DFT results

InAl2N3 [P-3m1], at 12 GPa
functional: r2SCAN
cell volume per atom: 9.3 Å³/atom

SrSnTa2O8 [C2/c], no spin
functional: r2SCAN+rVV10
cell volume per atom: 12.6 Å³/atom

C4H6O2S2 [P-1], at 1.5 GPa
functional: r2SCAN+D3(BJ)
cell volume per atom: 9.6 Å³/atom
lab value: C4H6O2S2 (P-1) at ambient pressure: volume = 10.92 Å³/atom (153 K, diffraction)

Cs3Rb3MgF8 [R-3m]
functional: r2SCAN
cell volume per atom: 23.8 Å³/atom

L10 AuCu [P4/mmm], -3% biaxial strain in the (100) plane
functional: HSE06
cell volume per atom: 14.6 Å³/atom
lab value: unstrained AuCu (P4/mmm): volume = 14.39 Å³/atom (diffraction)

BaGa2As2 [P21/c]
functional: r2SCAN
cell volume per atom: 26.0 Å³/atom
lab value: volume = 25.62 Å³/atom (200 K, diffraction)

Ag2CdGeTe2S2 [C2]
functional: r2SCAN
cell volume per atom: 27.4 Å³/atom

half-Heusler LuNiSb [F-43m], at 2 GPa
functional: PBEsol
cell volume per atom: 19.4 Å³/atom
lab value: LuNiSb (F-43m) at ambient pressure: volume = 20.04 Å³/atom (diffraction)

CsK2Au3As2 [R-3m]
functional: r2SCAN+rVV10
cell volume per atom: 28.1 Å³/atom

RbAsCl6 [F-43m]
functional: r2SCAN+rVV10
cell volume per atom: 28.9 Å³/atom

HoAu3 [Pmmn]
functional: PBEsol
cell volume per atom: 18.9 Å³/atom
lab value: volume = 19.13 Å³/atom (diffraction)

CClN [I4mm], at 6 GPa
functional: r2SCAN+rVV10
cell volume per atom: 16.7 Å³/atom
lab value: CClN (Pmmn) at ambient pressure: volume = 21.63 Å³/atom (diffraction)

MgCu2GeTe4 [I-42m], +3% biaxial strain in the (001) plane
functional: PBEsol
cell volume per atom: 28.4 Å³/atom

magnesium methanide [Fm-3m]
functional: r2SCAN
cell volume per atom: 13.3 Å³/atom

MgRu4Si3 [P4/mmm]
functional: r2SCAN
cell volume per atom: 12.7 Å³/atom

SnO2 [P42/nmc]
functional: r2SCAN
cell volume per atom: 11.4 Å³/atom
lab value: SnO2 (P42/mnm): volume = 11.92 Å³/atom (diffraction)